Computed values

CaTiSb(PO₄)₃ (space group R3c) by HSE06 → calculated least direct gap 3.65 eV, calculated band gap with spin-orbit coupling 3.64 eV, calculated least direct gap with spin-orbit coupling 3.64 eV
Tl₂Sr₂Pb₂Mg₃Ge₄Se₁₆ (space group I-42d) by HSE06 → calculated least direct gap 2.40 eV, density 5.32 g/cm³, energy above competing phases 14 meV/atom
Tl3SnV2F9 (space group P-3m1) by HSE06 → calculated least direct gap 2.04 eV, calculated band gap with spin-orbit coupling 1.79 eV
MnTa₂S₆ (space group P-1) by HSE06 → calculated least direct gap 0.82 eV, calculated band gap with spin-orbit coupling 0.77 eV
BaMgMo2O8 (space group P-3m1) by HSE06 → calculated least direct gap 5.77 eV, calculated band gap with spin-orbit coupling 5.71 eV
AgCuIn₂Sn₂S₈ (space group Imm2) by HSE06 → calculated least direct gap 1.52 eV, calculated band gap with spin-orbit coupling 1.38 eV, calculated least direct gap with spin-orbit coupling 1.51 eV
K₂TeCl₄ (space group I4/mmm) by HSE06 → calculated least direct gap 3.09 eV, calculated band gap with spin-orbit coupling 2.97 eV, calculated least direct gap with spin-orbit coupling 3.11 eV
Ca₄As₂S (space group I-42d) by HSE06 → calculated least direct gap 2.38 eV
Gd₂ZnPo₂O₆(SO₄)₂ (space group P-1) by r2SCAN → calculated least direct gap 4.21 eV, calculated band gap with spin-orbit coupling 3.63 eV
Ge2SeS3 (space group Cm) by r2SCAN+rVV10 → calculated least direct gap 1.96 eV
naphthalene (C₁₀H₈) by HSE06 → calculated least direct gap 3.98 eV [experiment: band gap 5.5 eV (upper end of the quoted range of measured gaps)]
C₂₀H₃₄N₂NiO₁₀ (space group P-1) by HSE06 → calculated least direct gap 3.89 eV
calcite-type CdCO₃ by HSE06 → calculated least direct gap 5.63 eV, calculated band gap with spin-orbit coupling 4.74 eV
Ra2SrPuO6 (space group P21/c) by HSE06 → calculated least direct gap 2.85 eV
CsMn(CN)₃ (space group Fm-3m) by GW (G0W0@HSE06) → calculated least direct gap 1.67 eV, calculated band gap with spin-orbit coupling 1.32 eV, distance between the two spins' valence tops 0.64 eV, distance between the two spins' conduction bottoms 1.21 eV, quasiparticle weight at valence top 0.71, quasiparticle weight at conduction bottom 0.71
SrMgBe2H8 (space group P-3) by HSE06 → calculated least direct gap 5.79 eV, calculated band gap with spin-orbit coupling 5.34 eV
C₄H₁₄Cl₂N₂O (space group C2/c) by HSE06 → calculated least direct gap 6.82 eV, calculated band gap with spin-orbit coupling 6.78 eV
Na₂CeMgS₄ (space group P2/m) by HSE06 → calculated least direct gap 2.32 eV, calculated band gap with spin-orbit coupling 2.19 eV, calculated least direct gap with spin-orbit coupling 2.19 eV
BaBiRuO₆ (space group P312) by HSE06 → calculated least direct gap 2.18 eV
Bi4Si3O12 (space group I-43d) by HSE06, corrected for spin-orbit coupling → calculated least direct gap 4.87 eV [experiment: optical gap 4.35 eV (single crystal, transmission cut-off wavelength)]
Cs2RbAsCl6 (space group Fm-3m) by HSE06 → calculated least direct gap 4.28 eV, calculated band gap with spin-orbit coupling 4.24 eV
AgSeO₃ (space group P-1) by HSE06 → calculated least direct gap 2.02 eV
TiNbO4(OH) (space group Pnma) by HSE06+D3 → calculated least direct gap 4.93 eV, calculated band gap with spin-orbit coupling 4.74 eV, density 3.67 g/cm³, energy above competing phases 51 meV/atom
meridianiite (MgSO₄·11H₂O) by HSE06 → calculated least direct gap 7.15 eV, calculated band gap with spin-orbit coupling 7.10 eV
Tl4HgF4 (space group I4/m) by r2SCAN+rVV10 → calculated least direct gap 2.71 eV, calculated band gap with spin-orbit coupling 2.06 eV
Cr₂O₃ (space group R-3) by HSE06 → calculated least direct gap 4.27 eV [experiment: Cr2O3 (corundum, R-3c): smallest direct gap 3.2 eV (film, 300 K, UV-Vis-IR absorption)]
Cs₄Rb₂ZnCoO₅ (space group Cm) by HSE06 → calculated least direct gap 2.66 eV
Ba₂ZrSe₂S₂ (space group I4/mmm) by HSE06 → calculated least direct gap 1.15 eV, calculated band gap with spin-orbit coupling 1.06 eV
Cs₂ZnSn (space group Cmcm) by HSE06 → calculated least direct gap 1.06 eV, calculated band gap with spin-orbit coupling 1.07 eV, calculated least direct gap with spin-orbit coupling 1.07 eV
RbErMgCl₆ (space group P312) by HSE06 (remark: 4f levels left out) → calculated least direct gap 6.89 eV, calculated band gap with spin-orbit coupling 6.79 eV
C₇H₁₂O₁₀SZn (space group Cc) by HSE06 → calculated least direct gap 4.29 eV, calculated band gap with spin-orbit coupling 4.29 eV
Rb₂CuCl₂F₄ (space group I4/mmm) by HSE06 → calculated least direct gap 2.65 eV